DFT results

Crystal	Symmetry	System	Method	Remark	Result	experiment
BiGaAlSe₄	#126	-	HSE	-	theoretical least direct gap 2.92 eV; theoretical band gap with spin-orbit coupling 2.01 eV; theoretical least direct gap with spin-orbit coupling 2.23 eV	-
GeSiS₃	#12	-	HSE	-	theoretical least direct gap 2.42 eV	-
KAgS	#63	-	HSE	-	theoretical least direct gap 3.58 eV; theoretical band gap with spin-orbit coupling 3.11 eV	-
ordered Hg₀.₅Cd₀.₅Se₀.₅S₀.₅	#160	-	HSEsol	-	theoretical least direct gap 0.60 eV; theoretical band gap with spin-orbit coupling 0.49 eV; density 6.66 g/cm³; energy above competing phases 23 meV/atom	-
Cd3(SeO3)2(SeO4)	P21	-	HSE	-	theoretical least direct gap 5.00 eV; theoretical band gap with spin-orbit coupling 4.97 eV	band gap = 4.39 eV (298 K, UV-vis diffuse reflectance)
Li₂In₅As₃Te₄	#119	-	HSE	-	theoretical least direct gap 1.23 eV; theoretical band gap with spin-orbit coupling 1.01 eV	-
Tb₂MgTiO₆	#14	-	r2SCANh	4f levels left out	theoretical least direct gap 4.86 eV; theoretical band gap with spin-orbit coupling 4.71 eV	-
RaSr2P2	P-3m1	-	HSE	-	theoretical least direct gap 2.14 eV; theoretical band gap with spin-orbit coupling 2.09 eV; theoretical least direct gap with spin-orbit coupling 2.09 eV	-
CsBa₂SnS₄Cl	#14	geometry from r2SCAN plus rVV10 nonlocal correlation	HISS	-	theoretical least direct gap 4.28 eV	-
MgCoGeO₄	#74	-	HSE	-	theoretical least direct gap 3.19 eV	-
C₃₀H₂₈F₄N₁₂O₆	#2	-	HSE	-	theoretical least direct gap 3.96 eV; theoretical band gap with spin-orbit coupling 3.93 eV	-
KAg₂ScCl₆	#146	-	HSE	-	theoretical least direct gap 4.15 eV; theoretical band gap with spin-orbit coupling 4.08 eV	-
Fr₄AmO₅	#5	-	HSE	-	theoretical least direct gap 2.18 eV	-
KCuUS₄	#2	-	HSE	-	theoretical least direct gap 1.51 eV	-
Na₃PuV₂S₆	#12	-	HSE	-	theoretical least direct gap 1.05 eV	-
Pb₃Cu₃(PO₄)₄	#15	-	HSE	-	theoretical least direct gap 3.67 eV; theoretical band gap with spin-orbit coupling 3.61 eV	-